DD-r²SCANH gives half-Heusler TiIrAs a theoretical minimum direct band gap of 1.537 eV.

LDA predicts that B4PAsSb2 (space group I-42m) (+3% biaxial strain in the (001) plane) has a theoretical minimum direct band gap of 0.671 eV.

HSE06 gives rhombohedral NaScO2 (space group R3m) a theoretical minimum direct band gap of 6.340 eV.

PBE0-1/3 predicts that triclinic C6H14N4O4S2 (space group P-1) (at 2 GPa) has a theoretical minimum direct band gap of 5.107 eV.

HSE06 gives rhombohedral HgMoF6 (space group R-3m) a theoretical minimum direct band gap of 0.770 eV.

r²SCAN predicts that CdZn4Se3Te2 (space group Cm) (+1.6% biaxial strain in the (001) plane, other dimensions held) has a theoretical minimum direct band gap of 1.170 eV.

HSEsol predicts that orthorhombic Ca2Ga2O5 (space group Ima2) has a theoretical minimum direct band gap of 3.855 eV.

DD-RSH-CAM predicts that orthorhombic Sr2HfS4 (space group Pbam) has a theoretical minimum direct band gap of 2.780 eV.

HSE06 gives Al2Si2O7 (space group C2/m) a theoretical minimum direct band gap of 7.364 eV.

HSE06 gives rhombohedral Ge4SO7 (space group R3) a theoretical minimum direct band gap of 1.778 eV and a median ħω of optical transitions of 7.842 eV.

r²SCAN gives tetragonal CsMg4P2As (space group P4/mmm) a theoretical minimum direct band gap of 1.828 eV.

PBE0 predicts that MgZn3O4 (space group Cmmm) (-0.8% uniaxial strain along [100]) has a theoretical minimum direct band gap of 3.874 eV. In the lab, MgZn3O4 (alloy, P63mc) shows a band gap of 3.83 eV (film, optical absorption).

DD-r²SCANH predicts that vacancy-ordered double perovskite Cs2TeCl6 (space group Fm-3m) has a theoretical minimum direct band gap of 4.719 eV.

GW (G₀W₀@r²SCAN) gives orthorhombic BAl2N3 (space group Cmc21) a theoretical minimum direct band gap of 6.537 eV.

GW (G₀W₀@PBEsol) gives tetragonal Ba2InO3Cl (space group P4/nmm) a theoretical minimum direct band gap of 3.983 eV.

PBEsol+D3(BJ) predicts that BeCd2Te3 (space group P3m1) has a theoretical minimum direct band gap of 0.990 eV.